DFT-LDA gives orthorhombic elemental selenium (Cmcm, no. 63) a volume of 26.6 Å³ per atom. In the lab, Se (P21/c) shows a volume of 28.47 Å³/atom (173 K, diffraction).
SCAN gives Y-124 (Y-124) a volume of 13.4 Å³ per atom. Experimentally, Ba2YCu4O8 (Cmmm) has a volume of 13.42 Å³/atom (11 K, diffraction).
r2SCAN+rVV10 gives triclinic C₅H₆N₂O₅ (P1̄, no. 2) a volume of 8.8 Å³ per atom. In the lab, it shows a volume of 9.51 Å³/atom (298 K, diffraction).
HSE06 hybrid DFT gives rhombohedral Ga₂GeO₆Zn (R3, no. 146) a volume of 9.8 Å³ per atom.
r2SCAN+U+rVV10 predicts that RbFe2Cl6 (C2) has a volume of 30.8 Å³ per atom.
r2SCAN meta-GGA predicts that RbLaCuO3 (C2/m) has a volume of 16.3 Å³ per atom.
r2SCAN meta-GGA predicts that HfPd3 (Pm-3m) has a volume of 15.8 Å³ per atom. Measurements on HfPd3 (P63/mmc) find a volume of 15.57 Å³/atom (diffraction).
r2SCAN+rVV10 predicts that monoclinic La₂MgSnTe₆ (Pm, no. 6) has a volume of 32.3 Å³ per atom.